[vdW-DF-C09] LiCaCoH6 in F-43m, #216 (remark: without LO-TO splitting): highest zone-center phonon = 1875 cm-1
[DFT (r2SCAN)] K2CdSiSe4 in I-42m, #121, on the lattice of Ag2CdSiSe4 (remark: without LO-TO splitting): highest zone-center phonon = 476 cm-1
[r²SCAN+U] Co2Te3O8 in C2/c (remark: without LO-TO splitting): highest zone-center phonon = 748 cm-1 [experiment: highest zone-centre phonon 756 cm⁻¹ (powder, Raman in a diamond anvil cell)]
[DFT-PBEsol] B19 MoRh, -1.2% uniaxial strain along [010] (remark: without LO-TO splitting): highest zone-center phonon = 224 cm-1
[DFT-PBEsol] YP2 in P6/mmm, #191 (remark: without LO-TO splitting): highest zone-center phonon = 210 cm-1
[SevenNet-0 (machine-learned potential)] PtLi5 in C2/m, #12 (remark: without LO-TO splitting): highest zone-center phonon = 362 cm-1
[DFT (r2SCAN)] LiHoO2 in P2_1/c, #14 (remark: without LO-TO splitting): highest zone-center phonon = 647 cm-1
[DFT (r2SCAN)] BaTiGe2O7 in C2, #5 (remark: without LO-TO splitting): highest zone-center phonon = 860 cm-1
[DFT (LDA)] B2 CoFe (remark: without LO-TO splitting): highest zone-center phonon = 250 cm-1
[DFT (r2SCAN)] Cd4Zn4S5Se3 in R3m, #160 (remark: without LO-TO splitting): highest zone-center phonon = 333 cm-1
[DFT-PBEsol] ZrAg5O3 in P31m, #157 (remark: without LO-TO splitting): highest zone-center phonon = 662 cm-1
[DFT (r2SCAN)] KGaTe2 in I-42d, #122 (remark: without LO-TO splitting): highest zone-center phonon = 212 cm-1
[DFT (r2SCAN)] K2ZnPbO4 in P2/m, #10, on the lattice of K2CdPbO4 (remark: without LO-TO splitting): highest zone-center phonon = 467 cm-1
[DFT (r2SCAN)] NbCoGe in F-43m, #216 (remark: without LO-TO splitting): highest zone-center phonon = 280 cm-1
[PET-OMAD-S+D3(BJ) (machine-learned potential)] HfW2S8 in P-3m1 (remark: doubtful: it relaxed to a cell whose proportions differ from the given one's by over 8%; without LO-TO splitting): highest zone-center phonon = 531 cm-1
[DFT (r2SCAN)] ZnGa2SeS3 in P1, #1 (remark: without LO-TO splitting): highest zone-center phonon = 355 cm-1
[MACE-MPA-0 (machine-learned potential)] MgLuPt2Al2 in P-3m1, #164 (remark: without LO-TO splitting): highest zone-center phonon = 322 cm-1
[DFT (r2SCAN)] LiLa2TaO6 in P2_1/c, #14 (remark: without LO-TO splitting): highest zone-center phonon = 737 cm-1
[DFT (r2SCAN)] Mg3MoP4 in Pmn21, +1% uniaxial strain along [100], other dimensions held (remark: without LO-TO splitting): highest zone-center phonon = 423 cm-1
[HSE12s] Eu3Mg2Cu2P4 in P-3m1, #164 (remark: without LO-TO splitting): highest zone-center phonon = 343 cm-1
[DFT (r2SCAN)] BaAu2F12 in P-43m (remark: has imaginary modes; without LO-TO splitting): highest zone-center phonon = 681 cm-1
[HSEsol] zircon-type LuPO4 in I4_1/amd, #141 (remark: without LO-TO splitting): highest zone-center phonon = 1100 cm-1 [experiment: highest zone-centre phonon 1067 cm⁻¹ (295 K, micro-Raman)]
[DFT-PBEsol] CdLaYAl in F-43m, #216, on the lattice of MgLaYAl (remark: without LO-TO splitting): highest zone-center phonon = 201 cm-1
[PET-OMat-S (machine-learned potential)] SrFeCr2O8 in P-3m1, #164 (remark: without LO-TO splitting): highest zone-center phonon = 957 cm-1